Computed values

According to HSE06, Cs₂Se₄TlV (I4̄2m, no. 121) has a lattice constant a of 8.664 Å, a lattice constant c of 7.828 Å, a density of 4.731 g/cm³, a mean distance to the nearest neighbour of 2.706 Å and a shortest distance between two atoms of 2.273 Å. According to r2SCAN, C substituting for N (site 4 of 4) in TiMo7N8 (P-6m2) (12.5% C) has a lattice constant a of 2.856 Å, a lattice constant c of 22.71 Å, a mean distance from the doped site to its 6 nearest neighbours of 2.162 Å and a change in volume per atom of 0.899 %. Experiment gives GeLiPd2 (Fm-3m) a = 6.008 Å (Heusler L21, 300 K, powder XRD). At the MS2 level, Heusler GeLiPd₂ shows a lattice constant a of 5.985 Å. Measurements on Cs2HgSe8Sn3 (P212121) find a = 7.92, b = 12.666, c = 18.538 Å (293 K, diffraction, on the paper's own axes). According to r²SCAN+D3, Cs₂HgSe₈Sn₃ (P2₁2₁2₁, no. 19) has a lattice constant a of 7.984 Å, a lattice constant b of 12.709 Å and a lattice constant c of 18.613 Å. Experimentally, C38H40Cl6N6O2S2 (P-1) has a = 8.365, b = 10.028, c = 14.09 Å (single crystal, 173 K, single-crystal X-ray diffraction, on the paper's own axes). According to rVV10, C₃₈H₄₀Cl₆N₆O₂S₂ (P1̄, no. 2) has a lattice constant a of 8.145 Å, a lattice constant b of 9.841 Å, a lattice constant c of 13.98 Å, a density of 1.485 g/cm³, a mean distance to the nearest neighbour of 1.205 Å and a shortest distance from N to its first shell of neighbours of 1.167 Å. At the HSE06 level, calcium thiosilicate (Ca₂SiS₄) (Ama2, no. 40) shows a lattice constant a of 9.468 Å, a lattice constant b of 9.876 Å and a lattice constant c of 6.836 Å. At the PBEsol level, a (010) surface slab of silver(II) fluoride (AgF₂) (thickness ≈ 11 Å) shows a lattice constant a of 5.658 Å, a lattice constant b of 5.711 Å, a mean distance to the nearest neighbour of 2.066 Å and a height between the outermost atoms of 9.058 Å. At the r2SCAN level, C₄Si₃Ti (Amm2, no. 38) ((001)-plane biaxial strain: +1%) shows a lattice constant a of 3.164 Å, a lattice constant b of 6.378 Å, a lattice constant c of 8.843 Å, a density of 3.353 g/cm³, a mean distance to the nearest neighbour of 1.910 Å and a shortest distance from C to its first shell of neighbours of 1.884 Å.